First-principles data

* tetragonal Zr2Co2Sn (space group P4/mbm): DFT-r2SCAN log moment slope with log volume 1.12, hydrostatic bulk modulus 131 GPa
* monoclinic FeIr5 (space group Cm): DFT-r2SCAN log moment slope with log volume 0.79, hydrostatic bulk modulus 328 GPa
* hexagonal SrFe3Si2 (space group P6_3/mmc): DFT-r2SCAN log moment slope with log volume 1.05, hydrostatic bulk modulus 85.0 GPa
* La3Fe2 (space group C2/m): DFT-r2SCAN log moment slope with log volume 0.69, hydrostatic bulk modulus 29.8 GPa
* rhombohedral Y2Mn5Co12 (space group R-3m): DFT-r2SCAN log moment slope with log volume 0.53, hydrostatic bulk modulus 136 GPa
* rhombohedral HgCoF2 (space group R-3m): r2SCAN+U+rVV10 log moment slope with log volume 0.04, hydrostatic bulk modulus 24.4 GPa
* Heusler Rh2MnPb: DFT-r2SCAN log moment slope with log volume 0.25, hydrostatic bulk modulus 166 GPa
* MnNiGa2 (space group P4/mmm): DFT-r2SCAN log moment slope with log volume 1.10
* monoclinic CrNbS5 (space group P2_1/m): r2SCAN+rVV10 log moment slope with log volume 0.21, hydrostatic bulk modulus 37.9 GPa
* trigonal LaCrTaO6 (space group P-31c): r2SCAN+U log moment slope with log volume 0.32, hydrostatic bulk modulus 150 GPa
* orthorhombic FePd3 (space group Imm2): DFT-r2SCAN log moment slope with log volume 0.15, hydrostatic bulk modulus 175 GPa [measured: FePd3 (atomically ordered cubic (Cu3Au type), Pm-3m): bulk modulus 183 GPa (high-pressure powder neutron diffraction)]
* tetragonal Ta6MoFe (space group I4/mmm): DFT-r2SCAN log moment slope with log volume 3.95, hydrostatic bulk modulus 207 GPa
* orthorhombic CeNi2Al5 (space group Immm): DFT-r2SCAN log moment slope with log volume 1.06, hydrostatic bulk modulus 100 GPa
* rhombohedral SrFeSn(PO4)3 (space group R-3): r2SCAN+U log moment slope with log volume -0.02, hydrostatic bulk modulus 43.1 GPa
* tetragonal MnGaRuO6 (space group P4_2nm): r2SCAN+U log moment slope with log volume 0.57, hydrostatic bulk modulus 230 GPa
* hexagonal Y5Sc (space group P-62m): DFT-r2SCAN log moment slope with log volume 0.07, hydrostatic bulk modulus 43.5 GPa
* monoclinic LaYCo (space group Cm): DFT-r2SCAN log moment slope with log volume 1.41, hydrostatic bulk modulus 37.1 GPa
* monoclinic Sr3Ir4Zn2 (space group C2/m): DFT-r2SCAN log moment slope with log volume 3.92, hydrostatic bulk modulus 85.6 GPa
* orthorhombic Sc6CoZn5 (space group Cmmm): DFT-r2SCAN log moment slope with log volume 1.10, hydrostatic bulk modulus 83.5 GPa
* orthorhombic LaFeNi (space group Imma): DFT-r2SCAN log moment slope with log volume 0.85, hydrostatic bulk modulus 85.5 GPa
* tetragonal Ti2MnCoRh2Ga2 (space group P-4m2): DFT-r2SCAN log moment slope with log volume 1.05, hydrostatic bulk modulus 164 GPa
* Ca4Zn2N (space group I41/amd): DFT-r2SCAN log moment slope with log volume 0.38, hydrostatic bulk modulus 42.6 GPa
* LaRh2SnSb (space group P4/nmm): DFT-r2SCAN log moment slope with log volume 6.25, hydrostatic bulk modulus 120 GPa
* hexagonal Zr6FeIn2 (space group P-62m): DFT-r2SCAN log moment slope with log volume 3.25, hydrostatic bulk modulus 97.3 GPa